First-principles data

the CdHgO2(31-1) surface in #12 (O-terminated, with HgCd beneath, from the bulk band edges) was studied in hybrid DFT (HSE06), where its surface electron affinity equals 4.10 eV.
Within r2SCAN+rVV10, marcasite-type CuSe2(010)/X1-La2SiO5(10-1) is found to have a minimum interfacial distance of 2.82 Å and an interface dipole of 0.11 eV.
V2TlS4 in #44 was studied in r2SCAN shifted to the HSE06 gap, where its refractive index extrapolated to infinite wavelength equals 3.55, its high-frequency dielectric constant equals 12.6, its real part of the complex refractive index at 589 nm equals 3.33, its long-wavelength refractive-index anisotropy equals 0.615, its Δn(589 nm) equals 0.703 and its E_onset (direct absorption, α = 1/μm) equals 1.13 eV.
C10H14MgN4O8 in P-1 was studied in PET-MAD-S 1.6+D3(BJ) (machine-learned potential), where its atomic volume equals 9.1 Å3/atom. As measured, it has a volume of 9.69 Å³/atom (293 K, diffraction).
Mo4AlGeC2 in P-6m2 was studied in mBEEF, where its calculated energy gap equals 0.00 eV.
The (0001) surface of RbSnBi in P63mc was studied in DFT (r2SCAN), where its surface energy per unit area equals 0.33 J m⁻².
Within G0W0 from HSE06 with spin-orbit coupling, Bi2Ba2O5 in #14 is found to have an E_inv (G0W0, negative for inverted bands) of 3.51 eV and a G0W0 class margin of 3.51 eV.
La2Sr3As4 in #12 was studied in DFT (r2SCAN), where its calculated density equals 4.36 g/cm³, its energy relative to competing phases equals 107 meV per atom and its cohesive energy equals 4.22 eV/atom.
Within DFT (r2SCAN), AuSrBaGe2Si in #69 is found to have a 44 component of the elastic stiffness tensor in Voigt notation of 29.7 GPa, a 55 component of the elastic stiffness tensor in Voigt notation of 54.1 GPa and a 66 component of the elastic stiffness tensor in Voigt notation of 30.5 GPa.
Within r2SCAN+rVV10, spinel CdDy2S4 (temp. 300 K) is found to have a frequency at 50% cumulative lattice thermal conductivity for 100 nm grains of 46 cm-1 and a frequency at 90% cumulative lattice thermal conductivity for 100 nm grains of 120 cm-1.
Within DFT (r2SCAN), Rh2BeO4 in #227 is found to have a bulk elastic modulus of 220 GPa.
Within HSE06 + SOC, p-type conduction in Ir2ZnSe4 in #227 is found to have a max. power factor/τ (T = 300 K) of 26 ×10¹⁰ W/(m K² s), a max. power factor/τ (T = 600 K) of 38 ×10¹⁰ W/(m K² s) and a max. power factor/τ (T = 900 K) of 42 ×10¹⁰ W/(m K² s).
Within DFT (r2SCAN), Ga2Sr2Si in #12 is found to have an imaginary part of the interband dielectric function at 3 eV of 11 and an imaginary part of the interband dielectric function at 5 eV of 6.1.
BaNi4Ga6 in P-6m2 was studied in DFT (r2SCAN), where its Ga 4p orbital occupancy per atom equals 2.3 and its barycentre of the filled part of the Ga 4p band referenced to the Fermi energy equals -3.70 eV.
Within r2SCAN+rVV10, C14H18CuMo4N10O13 in #2 is found to have a fully spin-polarised energy range at the top of the valence band of 0.05 eV and a fully spin-polarised energy range at the bottom of the conduction band of 0.61 eV.
Within DFT (r2SCAN), AuCu2Y2 in #12 is found to have a reflectivity at 450 nm of 45 %, a reflectivity at 550 nm of 58 %, a reflectivity at 633 nm of 66 % and a reflectivity at 650 nm of 67 %.
Within DFT (r2SCAN), the tetragonal rutile SnO2(101) surface (O-terminated, with Sn beneath) is found to have a surface energy per unit area of 1.75 J m⁻².
AlZr2C in #166 was studied in DFT (r2SCAN), where its Zr 4d PDOS at E_F (states/eV/Zr atom) equals 0.40, its Al 3p PDOS at E_F (states/eV/Al atom) equals 0.25 and its C 2p PDOS at E_F (states/eV/C atom) equals 0.062.
Mg4RhPt in C2/m was studied in DFT (r2SCAN), where its product of resistivity and electron mean free path along the least favourable axis equals 23.5 ×10⁻¹⁶ Ω m².
Hf4Rh3Cu in I4/mmm was studied in DFT (r2SCAN), where its real part of the dielectric function at 633 nm equals -5.3 and its imaginary dielectric function ε_2(633 nm) equals 9.8.
Na2TlLaBr6 in R3 was studied in r2SCAN+rVV10, where its V_zz(Tl) equals 5.75 ×10²¹ V/m², its η_Q(Tl) equals 0.00, its V_zz(La) equals 1.02 ×10²¹ V/m², its η_Q(La) equals 0.00, its abs(C_Q) for La equals 5.08 MHz and its highest ν_NQR(La) equals 1.09 MHz.
Within DFT (r2SCAN), TaAu in P4/mmm is found to have an enthalpy of formation of -0.04 eV/atom.
Within r2SCAN+U, RaCeMn2O5 in P4/mmm is found to have an enthalpy of formation of -2.78 eV/atom.
Within DFT (r2SCAN), Hf2Cu2Ga3 in C2/m is found to have a volume-normalized absorption cross section of a small nanosphere in water (400–700 nm) of 13 μm²/μm³ and a volume-normalized absorption cross section of a small nanosphere in water (700–1350 nm) of 5.2 μm²/μm³.
LaGa2Al3 in C2/m was studied in DFT (r2SCAN), where its hyperbolic bandwidth equals 0.00 eV and its mean imaginary dielectric constant ε₂ due to interband transitions at wavelengths of 800 to 2500 nm equals 57.
La5Si3 on Si(111), with segregated P was studied in DFT (r2SCAN), where its specific interface energy γ_i equals -0.54 J m⁻².
Within r2SCAN shifted to the HSE06 gap, KTlTiO3 in C2/c is found to have a refractive index n along [100] at λ = 589 nm of 2.05, a refractive index along the b axis at 589 nm of 2.19 and a refractive index at 589 nm normal to the ab plane of 2.22.
Interstitial H complexed with a vacant Si site in 3C-SiC was studied in hybrid DFT (HSE06) (remark: v_Si–H_i can rearrange into a lower defect; v_Si can rearrange into a lower defect), where its binding energy of the complex ((Va_Si–H_i)× formed from Va_Si′ + H_i•, positive means attraction) equals 3.98 eV and its binding energy of the complex ((Va_Si–H_i)′ formed from Va_Si× + H_i′, positive means attraction) equals 4.54 eV.
Al3Te3I in #62 (temp. 300 K) was studied in r2SCAN+rVV10, where its frequency below which phonons contribute 50% of κ_L equals 47 cm-1 and its frequency below which phonons contribute 90% of κ_L equals 92 cm-1.
Within r2SCAN shifted to the HSE06 gap, PbRa2O4 in #139 is found to have a calculated absorption onset energy minus bandgap of 0.65 eV, an E_onset (direct absorption, α = 10/μm) of 3.20 eV, an absorption coefficient at 589 nm from direct transitions of 0.00 per μm and an ideal solar cell efficiency η (thickness L = 0.5 μm, direct absorption) of 4.8 %.
Within rev-vdW-DF2, Zn3HgMgS5 in #160 is found to have a calculated lowest direct band-gap energy E_dir of 0.882 eV.
Ba3AlAs3 in Pnma was studied in r2SCAN+rVV10, where its energy separation between the two highest valence bands equals 0.00 eV.